Calculated properties

According to PBEsol, Al<sub>3</sub>Cu in No. 139 has a frequency of the lowest Γ-point optical mode (negative values denote imaginary frequencies) of 119.1 1/cm, an α<sub>V</sub>/3 (300 K) of 20.48 ×10⁻⁶ K⁻¹, a linear thermal expansivity normal to the c-axis at 300 K of 21.20 ×10⁻⁶ K⁻¹, a CTE ∥ c at 300 K of 19.05 ×10⁻⁶ K⁻¹, a macroscopic Grüneisen parameter at 300 K of 2.377 and an isobaric heat capacity at 300 K of 96.56 J/(mol K).
According to PBEsol, Heusler ScPd2In in Fm-3m has a frequency of the lowest Γ-point optical mode (negative values denote imaginary frequencies) of 97.17 1/cm, an α<sub>V</sub>/3 (300 K) of 13.46 ×10⁻⁶ K⁻¹, a macroscopic Grüneisen parameter at 300 K of 2.330, an isobaric heat capacity at 300 K of 100.16 J/(mol K) and a S_298.15 of 158.12 J/(mol K).
According to PET-OMAD-S (machine-learned potential), Cd<sub>2</sub>SrGe<sub>2</sub> in No. 139 has a frequency of the lowest Γ-point optical mode (negative values denote imaginary frequencies) of 38.51 1/cm, an α<sub>V</sub>/3 (300 K) of 20.88 ×10⁻⁶ K⁻¹, a macroscopic Grüneisen parameter at 300 K of 1.786, an isobaric heat capacity at 300 K of 125.75 J/(mol K) and a S_298.15 of 228.50 J/(mol K).
At the PET-OMAD-S (machine-learned potential) level, Heusler ScCu2In in Fm-3m shows a frequency of the lowest Γ-point optical mode (negative values denote imaginary frequencies) of 118.6 1/cm, an α<sub>V</sub>/3 (300 K) of 16.64 ×10⁻⁶ K⁻¹, a macroscopic Grüneisen parameter at 300 K of 2.012, an isobaric heat capacity at 300 K of 98.12 J/(mol K) and a S_298.15 of 146.60 J/(mol K).
According to PET-OMAD-S (machine-learned potential), ordered In<sub>0.5</sub>Ga<sub>0.5</sub>O in No. 166 has a frequency of the lowest Γ-point optical mode (negative values denote imaginary frequencies) of 62.26 1/cm, an α<sub>V</sub>/3 (300 K) of 8.578 ×10⁻⁶ K⁻¹, a linear thermal expansivity normal to the c-axis at 300 K of 8.200 ×10⁻⁶ K⁻¹, a CTE ∥ c at 300 K of 9.334 ×10⁻⁶ K⁻¹, a macroscopic Grüneisen parameter at 300 K of 1.266 and an isobaric heat capacity at 300 K of 41.52 J/(mol K).
According to PBEsol, antiperovskite PbCa<sub>3</sub>O in No. 221 has a frequency of the lowest Γ-point optical mode (negative values denote imaginary frequencies) of 99.80 1/cm, an α<sub>V</sub>/3 (300 K) of 15.50 ×10⁻⁶ K⁻¹, an isobaric heat capacity at 300 K of 118.00 J/(mol K) and a S_298.15 of 162.85 J/(mol K).
At the PBEsol level, trigonal trimagnesium diarsenide (Mg3As2) shows a frequency of the lowest Γ-point optical mode (negative values denote imaginary frequencies) of 109.4 1/cm, an α<sub>V</sub>/3 (300 K) of 16.75 ×10⁻⁶ K⁻¹, a linear thermal expansivity normal to the c-axis at 300 K of 14.97 ×10⁻⁶ K⁻¹, a CTE ∥ c at 300 K of 20.32 ×10⁻⁶ K⁻¹, a macroscopic Grüneisen parameter at 300 K of 1.549 and an isobaric heat capacity at 300 K of 118.60 J/(mol K).
According to PBEsol, D022-Ga<sub>3</sub>Ti has a frequency of the lowest Γ-point optical mode (negative values denote imaginary frequencies) of 113.3 1/cm, an α<sub>V</sub>/3 (300 K) of 13.36 ×10⁻⁶ K⁻¹, a linear thermal expansivity normal to the c-axis at 300 K of 13.98 ×10⁻⁶ K⁻¹, a CTE ∥ c at 300 K of 12.13 ×10⁻⁶ K⁻¹, a macroscopic Grüneisen parameter at 300 K of 1.759 and an isobaric heat capacity at 300 K of 96.76 J/(mol K).
At the PBEsol level, Al<sub>3</sub>Co in No. 123 shows a frequency of the lowest Γ-point optical mode (negative values denote imaginary frequencies) of 99.34 1/cm, an α<sub>V</sub>/3 (300 K) of 14.26 ×10⁻⁶ K⁻¹, a macroscopic Grüneisen parameter at 300 K of 1.771, an isobaric heat capacity at 300 K of 91.84 J/(mol K) and a S_298.15 of 99.24 J/(mol K).
According to PET-OMAD-S (machine-learned potential), GaTlPAs in No. 160 has a frequency of the lowest Γ-point optical mode (negative values denote imaginary frequencies) of 41.45 1/cm, an α<sub>V</sub>/3 (300 K) of 6.604 ×10⁻⁶ K⁻¹, a linear thermal expansivity normal to the c-axis at 300 K of 2.203 ×10⁻⁶ K⁻¹, a CTE ∥ c at 300 K of 15.41 ×10⁻⁶ K⁻¹, a macroscopic Grüneisen parameter at 300 K of 0.746 and an isobaric heat capacity at 300 K of 93.16 J/(mol K).
At the PET-OMAD-S (machine-learned potential) level, wurtzite AlN in P63mc (at 5 GPa) shows a frequency of the lowest Γ-point optical mode (negative values denote imaginary frequencies) of 225.1 1/cm, an α<sub>V</sub>/3 (300 K) of 2.828 ×10⁻⁶ K⁻¹, a linear thermal expansivity normal to the c-axis at 300 K of 4.001 ×10⁻⁶ K⁻¹, a CTE ∥ c at 300 K of 0.483 ×10⁻⁶ K⁻¹, a macroscopic Grüneisen parameter at 300 K of 0.753 and an isobaric heat capacity at 300 K of 30.08 J/(mol K). In experiments on AlN (hexagonal, P63mc) at ambient pressure, the linear thermal expansion coefficient is 5.27 10⁻⁶/K (in the basal plane, 293 to 1073 K) and the linear thermal expansion coefficient is 4.15 10⁻⁶/K (along c). In experiments on AlN (wurtzite, P63mc) at ambient pressure, the linear thermal expansion coefficient is 4 10⁻⁶/K and the heat capacity is 30.1 J/(mol K) (298 K).
At the PET-OMAD-S (machine-learned potential) level, zircon-type LuPO4 in I41/amd shows a frequency of the lowest Γ-point optical mode (negative values denote imaginary frequencies) of 95.55 1/cm, an α<sub>V</sub>/3 (300 K) of -1.224 ×10⁻⁶ K⁻¹, a linear thermal expansivity normal to the c-axis at 300 K of -0.439 ×10⁻⁶ K⁻¹, a CTE ∥ c at 300 K of -2.793 ×10⁻⁶ K⁻¹, a macroscopic Grüneisen parameter at 300 K of -0.162 and an isobaric heat capacity at 300 K of 103.98 J/(mol K). In experiments on it, the linear thermal expansion coefficient is 6.44 10⁻⁶/K (zircon, 298 to 1273 K, average over axes, high-temperature XRD), the linear thermal expansion coefficient is 6 10⁻⁶/K (in the basal plane, 298 to 1273 K, high-temperature powder XRD), the linear thermal expansion coefficient is 7.2 10⁻⁶/K (along c, 298 to 1273 K, high-temperature powder XRD) and the heat capacity is 99.72 J/(mol K) (298.15 K, fit to adiabatic and drop calorimetry).